* Ni4Al3Ge (Im-3m): PET-OMat-S (machine-learned potential) cell volume per atom 12.1 Å3/atom
* Sc2(SeO3)2(SeO4) (P21/c, No. 14): r²SCANh cell volume per atom 14.7 Å3/atom [measured: volume 14.50 Å³/atom (298 K, diffraction)]
* KGeH2 (P1, No. 1): r2SCAN cell volume per atom 19.7 Å3/atom
* Mn3FeGe3 (Cmcm, No. 63): r2SCAN cell volume per atom 14.6 Å3/atom
* La5SiBi2 (Pnma): r²SCAN+rVV10 cell volume per atom 32.6 Å3/atom
* Ta7Ni (Im-3m, No. 229), (110) biaxial strain, ε = +2.25%: PBEsol cell volume per atom 17.1 Å3/atom
* VRh2Sn (I4/mmm, No. 139): r2SCAN cell volume per atom 15.2 Å3/atom [measured: volume 15.04 Å³/atom (diffraction)]
* Hf3O5(TeO3) (P-3, No. 147): r2SCAN cell volume per atom 13.5 Å3/atom
* ScHI2 (P63/mmc, No. 194): rev-vdW-DF2 cell volume per atom 23.5 Å3/atom
* Cu2Ta2W2O11Te2 (I4/mmm, No. 139): r2SCAN cell volume per atom 17.0 Å3/atom
* Ga8P4As3Sb (P3m1, No. 156), uniaxial [11-20] strain of +2%: PBEsol cell volume per atom 22.3 Å3/atom
* Sr2Ti6O11N2 (C2/m, No. 12): r²SCANh cell volume per atom 12.3 Å3/atom